Simulation summary

| formula | space group | case | measured | method | remark | E_f [eV/atom] |
|---|---|---|---|---|---|---|
| tetragonal Cs2UI5Cl | #107 | - | - | r2SCAN+U | - | -1.61 |
| monoclinic La2Pd6Cu intermetallic | #12 | - | - | DFT (r2SCAN) | - | -0.69 |
| tetragonal Fe6AlSi (iron aluminum silicide) | #123 | - | - | PET-OMat-S (machine-learned potential) | - | -0.23 |
| BaZnSbH | P4/nmm | - | - | DFT (r2SCAN) | - | -0.69 |
| ZrS0.75O1.25 | #14 | random substitutional alloy | - | DFT (r2SCAN) | The cell didn't keep the structure that is given, since its atoms moved up to 1.4 Å from their sites, so its values are those of a distorted form | -2.81 |
| Rb2Ce2S5 | Cmce | - | - | r2SCAN+rVV10 | - | -1.89 |
| orthorhombic MgAgAsO4 | #63 | - | - | DFT (r2SCAN) | - | -1.64 |
| tetragonal MoSi2 | - | - | formation enthalpy = -132 kJ/mol, or -0.455 eV/atom (298 K, Knudsen effusion) | hybrid DFT (HSE06) | - | -0.55 |
| tetragonal FeCo4Al3 intermetallic | #123 | - | - | DFT (r2SCAN) | - | -0.45 |
| hexagonal CsNaY2Se4 (cesium sodium yttrium selenide) | #187 | - | - | hybrid DFT (HSE06) | - | -1.94 |
| triclinic C14H18Cl2N2Pd | #2 | - | - | r2SCAN+rVV10 | - | -0.15 |
| tetragonal AgCuAl2Te4 (silver copper aluminum telluride) | #82 | - | - | HSEsol | - | -0.47 |
| orthorhombic Ga3AlSbAs3 | #38 | - | - | DFT-LDA | doubtful: it includes the strain energy of another functional's geometry | -0.28 |
| tetragonal TaMo5Pt2 intermetallic | #115 | - | - | PET-OMat-S (machine-learned potential) | - | -0.19 |
| trigonal NbSi2O6 | #162 | - | - | DFT (r2SCAN) | - | -2.81 |
| MoO3 | Ama2 | - | MoO3 (Pnma): formation enthalpy = -753.6 kJ/mol | r2SCAN+rVV10 | - | -2.06 |
| orthorhombic Mg2FeGa3 intermetallic | #63 | - | - | DFT (r2SCAN) | - | -0.15 |
| Ti6GaC3 | P21/m | - | - | DFT (r2SCAN) | - | -0.72 |
| orthorhombic Ca2Rh3Al9 intermetallic | #63 | - | - | DFT (r2SCAN) | - | -0.75 |
| tetragonal CrPd14Bi intermetallic | #123 | - | - | DFT (r2SCAN) | - | -0.09 |
| orthorhombic Sc3WC3 (scandium tungsten carbide) | #63 | - | - | DFT (r2SCAN) | - | -0.54 |
| rhombohedral MgPd4Ga3 intermetallic | #166 | - | - | DFT (r2SCAN) | - | -0.65 |
| tetragonal Ba2Pd5P (barium palladium phosphide) | #107 | - | - | DFT (r2SCAN) | - | -0.71 |
| monoclinic BeZn4Se4Te | #8 | - | - | DFT (PBEsol) | - | -0.61 |